Computed values

Formula & Symmetry & Functional & G$_{iso}$ [GPa] & Polycrystalline Young's modulus E [GPa] & Effective isotropic Poisson ratio & Elastic constant C$_{11}$ [GPa] & Elastic constant C$_{12}$ [GPa] & Elastic constant C$_{13}$ [GPa] & measured \\
\hline
alpha-ferric oxide & R$\bar{3}$c & BLYP & 61.8 & 164 & 0.327 & 267 & 130 & 96.8 & shear modulus 91 GPa (hematite, 298 K), Young's modulus 275 GPa (hematite), Poisson's ratio 0.308 (hematite, polycrystal, 298 K, ultrasonic interferometry), C11 355.9 GPa (single crystal, 298 K, ultrasonic) \\